Computed values

PBEsol run on cubic elemental barium (Ba) (Fm-3m) finished: volume per atom = 58.5 Å³ per atom [measured: Ba (Im-3m): volume = 63.44 Å³/atom (300 K, diffraction)]
r2SCAN run on rhombohedral CsGdO2 (R-3m) finished: calculated density = 6.99 g/cc, formation energy ΔEcp relative to the most competing phases = -45 meV per atom, E_coh per atom = 5.40 eV per atom
PBEsol run on BeZnS2 (P63mc) finished: calculated density = 3.445 g/cc, average nearest-neighbor distance ⟨dNN⟩ = 2.157 Å, unit cell dimension a = 3.599 Å, c lattice constant = 11.90 Å, Be-site bond length averaged over the 4 nearest neighbours = 2.154 Å
PBEsol run on B1 strontium monosulfide, [001] axis strained uniaxially by +1% (remark: doubtful) finished: electron effective mass = 0.40 m0